DFT results

| compound | space group | observed | method | remark | result |
|---|---|---|---|---|---|
| ScAlO3 | R-3 | ScAlO3 (Pnma): linear thermal expansion coefficient 9 10⁻⁶/K (283 to 1373 K, high-temperature X-ray powder diffraction) | PBEsol | - | lowest optical phonon frequency at Γ (imaginary shown as negative) 233.5 cm^-1; mean high-frequency relative permittivity 4.178; mean coefficient of linear thermal expansion at T = 300 K 6.054 ×10⁻⁶ K⁻¹; mean Gruneisen parameter ⟨γ⟩ (300 K) 1.273; Cp(300 K) 90.15 J/(mol K); absolute entropy at 298.15 K 69.30 J/(mol K) |
| BaCa(CO3)2 | P2_1/m | - | r2SCAN | - | S_vib(50 K) 19 J/(mol K); S_vib(100 K) 63 J/(mol K); S_vib(200 K) 142 J/(mol K); S_vib(298 K) 202 J/(mol K); S_vib(600 K) 332 J/(mol K); S_vib(1000 K) 444 J/(mol K) |
| Fe61B21P18 metallic glass | - | - | r2SCAN | a learned potential made the glass | vibrational contribution to the entropy at 300 K 2.85 k_B per atom; zero-point energy 52.7 meV/atom |
| RhSbSe | P2_13 | - | r2SCAN | - | S_vib(50 K) 6.6 J/(mol K); S_vib(100 K) 27.9 J/(mol K); S_vib(200 K) 67.2 J/(mol K); S_vib(298 K) 94.5 J/(mol K); S_vib(600 K) 144.9 J/(mol K); S_vib(1000 K) 182.7 J/(mol K) |
| Pr2SnS5 | Pbam | - | r2SCAN | - | S_vib(50 K) 26.4 J/(mol K); S_vib(100 K) 83.2 J/(mol K); S_vib(200 K) 183.2 J/(mol K); S_vib(298 K) 254.4 J/(mol K); S_vib(600 K) 388.0 J/(mol K); S_vib(1000 K) 488.8 J/(mol K) |
| Sc4MgIr5 | P4/mmm | - | r2SCAN | - | energy above the hull (EAH) 4 meV/atom; cohesive energy of the solid 6.34 eV atom⁻¹; DOS(EF) 0.22 per eV per atom; Sommerfeld parameter γ from the bare DOS at EF 5.2 mJ/(mol K²); ρ_calc 11.96 g cm⁻³; E_form (SOC) -0.973 eV atom⁻¹ |
| Ba3Au2As4 | C2/m | - | r2SCAN+rVV10 | - | energy above the hull (EAH) 47 meV/atom; cohesive energy of the solid 3.95 eV atom⁻¹; DOS(EF) 0.09 per eV per atom; Sommerfeld parameter γ from the bare DOS at EF 1.89 mJ/(mol K²); ρ_calc 7.35 g cm⁻³; E_form (SOC) -1.007 eV atom⁻¹ |
| Y6ZnTe3S2 | C2/m | - | r2SCAN+rVV10 | - | energy above the hull (EAH) 20 meV/atom; cohesive energy of the solid 5.09 eV atom⁻¹; DOS(EF) 0.36 per eV per atom; Sommerfeld parameter γ from the bare DOS at EF 10.2 mJ/(mol K²); ρ_calc 5.65 g cm⁻³; E_form (SOC) -1.630 eV atom⁻¹ |
| ScTi2Zn6 | P6/mmm | - | PBEsol+DMFT | - | γ 25.731 mJ/(mol K²) |
| AlSiCN | P3m1 | - | a learned potential, quasi-harmonic to first order, at constant pressure, without any electrons' part, on a structure that the potential relaxed and DFT didn't | - | heat capacity at constant pressure at 300 K by a learned potential 56.8 J/(mol K) |
| La2AgGa7 | P4mm | - | r2SCAN | - | energy above the hull (EAH) 6 meV/atom; cohesive energy of the solid 3.62 eV atom⁻¹; DOS(EF) 0.26 per eV per atom; Sommerfeld parameter γ from the bare DOS at EF 6.1 mJ/(mol K²); ρ_calc 7.06 g cm⁻³ |
| Li2IrGa | F-43m | - | r2SCAN | - | energy above the hull (EAH) 0.0 meV/atom; cohesive energy of the solid 3.73 eV atom⁻¹; DOS(EF) 0.27 per eV per atom; Sommerfeld parameter γ from the bare DOS at EF 2.52 mJ/(mol K²); ρ_calc 8.74 g cm⁻³; E_form (SOC) -0.430 eV atom⁻¹ |
| Sc2Mg2Ag2AuZn | P-4m2 | - | r2SCAN | - | energy above the hull (EAH) 15 meV/atom; cohesive energy of the solid 3.18 eV atom⁻¹; DOS(EF) 0.55 per eV per atom; Sommerfeld parameter γ from the bare DOS at EF 10.40 mJ/(mol K²); ρ_calc 6.96 g cm⁻³; E_form (SOC) -0.425 eV atom⁻¹ |
| B20 NiSi | - | NiSi (Pnma): heat capacity 45.63 J/(mol K) (293 K) | r2SCAN | - | Cv(50 K) 7.2 J/(mol K); Cv(100 K) 22.8 J/(mol K); Cv(200 K) 38.8 J/(mol K); Cv(298 K) 44.2 J/(mol K); Cv(600 K) 48.4 J/(mol K); Cv(1000 K) 49.4 J/(mol K) |
| a-Si0.58Ca0.37Al0.05O0.74N0.58 | - | - | r2SCAN+rVV10 | a learned potential made the glass | vibrational contribution to the entropy at 300 K 1.82 k_B per atom; zero-point energy 91.7 meV/atom |
| TaVSi | P-62m | - | PBEsol+DMFT | - | γ 13.026 mJ/(mol K²) |